Q: What does HSE12+SOC give for the (100) surface plane of NbAsO₅ (space group P4/n, tetragonal) (13.2 Å thick)?
A: The calculated lowest direct bandgap is 4.777 eV.

Q: What does r2SCAN give for Be in place of Ga or In at the interface of In0.25Ga0.75As on GaAs(001) (1.56×10¹⁴ per cm²)?
A: The relative energy (Ga site in bulk-like In₀.₂₅Ga₀.₇₅As vs. main interface site) is 0.00 eV.

Q: What does r²SCAN+U+rVV10 give for CrHCl₄ (space group C2/c, monoclinic)?
A: The shortest H–Cl distance is 1.56 Å and the shortest Cr–Cl distance is 2.34 Å.

Task: estimate the r2SCAN result for Ti₄SnC₂P (space group P-6m2, hexagonal) (remark: metallic, and in good metals electrons carry most of the heat).
Answer: κ_el at 300 K from the Wiedemann–Franz relation 37 W m⁻¹ K⁻¹, Pugh's ductility index (B/G) 1.42, longitudinal sound velocity v_L 7.62 km s⁻¹, sound velocity v_T (shear mode) 4.59 km s⁻¹, average sound velocity 5.08 km s⁻¹, Θ_D 631 K and minimum phonon thermal conductivity 1.6 W m⁻¹ K⁻¹

Task: estimate the r2SCAN result for BiGeSbO₆ (space group P312, trigonal).
Answer: zz component of the O electric-field-gradient tensor in its principal axis system -9.57 ×10²¹ V/m², electric field gradient asymmetry η at the oxygen nucleus 0.34, O NQCC (absolute value) 5.93 MHz and O NQR frequency ν_NQR (highest line) 1.74 MHz

Task: estimate the LDA result for the (110) surface plane of CsCl-type DyAl (5.0 Å thick) (remark: doubtful: the cells may be in different spin or electronic states, so their differences needn't come from the stated change).
Answer: N(E) within ~0.2 eV of E_F 0.732 states/eV per atom, spin polarisation of the electronic states near the Fermi level 0.13 % and max. atomic spin moment m_s 5.188 Bohr magnetons

Q: What does HSE06 give for LiAg₃Ge₂O₆ (space group P2₁, monoclinic)?
A: The calculated band gap E_g is 1.8 eV.

Q: What does HSE06 give for FrLa2CuS4 (space group Cmcm)?
A: The calculated minimum direct band gap is 1.95 eV, the calculated E_gap with SO coupling is 1.91 eV and the calculated SOC-corrected minimum direct gap is 1.94 eV.

Q: What does r2SCAN give for Ba2Pd2Ag15 (space group R-3m)?
A: The Drude plasma energy ħΩ_p is 4.27 eV, the r.m.s. Fermi speed is 6.67 ×10⁵ m/s, the resistivity–mean free path product (ρλ) is 19.3 ×10⁻¹⁶ Ω m², the smallest principal plasma frequency is 3.92 eV, the Drude plasma energy (maximum over directions) is 4.90 eV and the resistivity–mean free path product along the best axis is 15.5 ×10⁻¹⁶ Ω m².

Task: estimate the r2SCAN result for Na₂LiNpS₄ (space group P2/m, monoclinic).
Answer: energy above the convex hull 71 meV per atom, cohesive energy 4.01 eV atom⁻¹, theoretical density 4.08 g/cm³ and formation energy per atom including spin-orbit coupling -1.531 eV atom⁻¹

Task: estimate the HSE06 result for a vacancy on the Ga sublattice (VGa) in monoclinic Ga₂O₃ (remark: v_Ga(+2) can rearrange into a lower defect; the host may rearrange around v_Ga(+2); v_Ga can rearrange into a lower defect; shallow levels aren't counted).
Answer: upper limit of the stable charge-state range 2 e

Task: estimate the r2SCAN result for Y₅NiS₄ (space group C2/m, monoclinic).
Answer: E_form -1.9 eV atom⁻¹

Q: What does r²SCAN + SOC give for electron carriers in Ca₃MgO₄ (space group Pmmm, orthorhombic)?
A: The maximum S²σ/τ at 300 K is 6.9 ×10¹⁰ W/(m K² s), the maximum S²σ/τ at 600 K is 25 ×10¹⁰ W/(m K² s) and the maximum S²σ/τ at 900 K is 51 ×10¹⁰ W/(m K² s).

Task: estimate the r²SCAN+U result for Yb2CuGe4O12 (space group P-1).
Answer: Yb 5d electron count per atom (filled states) 1.1, Yb 5d-band center vs. VBM (occupied states) -3.00 eV, Yb 4f electron count per atom (filled states) 13, Yb 4f-band center vs. VBM (occupied states) -1.27 eV, Cu 3d electron count per atom (filled states) 9.2 and Cu 3d-band center vs. VBM (occupied states) -3.15 eV

Q: What does r²SCAN+rVV10 give for C₂₂H₂₂MnN₈O₆S₂ (space group P-1, triclinic)?
A: The energy above the convex hull is 211 meV per atom, the cohesive energy is 4.95 eV atom⁻¹ and the theoretical density is 1.61 g/cm³.

Task: estimate the r2SCAN result for Ta₆NbCo₆ (space group R-3m, rhombohedral).
Answer: average net Bader charge per Ta atom 0.69 e, average net Bader charge per Nb atom 0.53 e and average net Bader charge per Co atom -0.77 e

Q: What does r²SCAN+rVV10 give for PrGdCl₃ (space group C2/m, monoclinic)?
A: The density of states effective mass for electrons is 5.8 m_e, the effective conduction band density of states (300 K) is 3.5e+20 cm^-3, the ΔE to next CB (same spin) is 0.16 eV, the hole effective mass m_p* is 4.4 m_e, the hole DOS mass m_dh is 5.9 m_e and the valence-band effective DOS at 300 K is 3.6e+20 cm^-3.

Q: What does HSE06 give for a random substitutional alloy of (BiₓIr₁₋ₓ)₂Te₃ (x = 0.9585) (space group R-3m, rhombohedral)?
A: The calculated band gap E_g is 0.9 eV.

Q: What does r²SCAN+rVV10 give for CsLaCdTe₃ (space group Cmcm, orthorhombic) (T/K = 300)?
A: The lattice component of thermal conductivity (κ_l) is 0.85 W m⁻¹ K⁻¹, the isotopically pure lattice thermal conductivity is 0.86 W m⁻¹ K⁻¹, the κ_L at 100 nm grain size is 0.70 W m⁻¹ K⁻¹, the lattice thermal diffusivity is 0.83 mm²/s, the C_V is 1.03 MJ/(m³ K) and the C_v-weighted anharmonic phonon linewidth as % of frequency is 2.5.

Q: What does r2SCAN give for Sc₈CoPt₂ (space group C2/m, monoclinic)?
A: The Drude plasma energy ħΩ_p is 1.72 eV, the r.m.s. Fermi speed is 1.66 ×10⁵ m/s, the resistivity–mean free path product (ρλ) is 30.1 ×10⁻¹⁶ Ω m², the smallest principal plasma frequency is 1.49 eV, the Drude plasma energy (maximum over directions) is 1.84 eV and the resistivity–mean free path product along the best axis is 27.3 ×10⁻¹⁶ Ω m².

Task: estimate the r²SCAN+rVV10 result for TiGeTe₄ (space group Cmc2₁, orthorhombic) (remark: without LO-TO splitting).
Answer: highest-frequency Γ mode without LO–TO splitting 271 cm^-1

When Ba2In2O5 (Ima2) is measured, the volume is 16.97 Å³/atom (diffraction).
Q: What does r2SCAN give for brownmillerite Ba₂In₂O₅?
A: The volume per atom is 17 Å3/atom.

Task: estimate the r2SCAN result for Ag2PbP2O7 (space group P-1).
Answer: elastic stiffness C11 68.1 GPa, elastic stiffness C12 24.2 GPa, elastic stiffness C13 33.1 GPa, elastic stiffness C22 88.9 GPa, elastic stiffness C23 31.4 GPa and elastic stiffness C33 56.7 GPa

Q: What does r2SCAN give for MgPdZn₂ (space group I4/mmm, tetragonal)?
A: The electronic DOS at the Fermi energy is 0.20 per eV per atom.